- CaCO₃ (P321): r2SCAN shifted to the HSE06 gap refractive index for 589 nm light polarised normal to the c axis 1.68, c-axis refractive index at 589 nm 1.51 [experimental value: CaCO3 (R-3c): refractive index = 1.658 (at 590 nm, in the basal plane); CaCO3 (calcite, R-3c): refractive index = 1.48 (single crystal, along c, visible light)]
- Ni₂SiO₄ (Fd3̄m), temperature: 300: r2SCAN+U Γ_4ph/Γ_total of heat-carrying phonons at 300 K (r2SCAN+U, BTE) 2.7 %, mean free path at which the normalized cumulative κ_ph reaches 0.5 at 300 K in r²SCAN+U BTE calculations 122.9 nm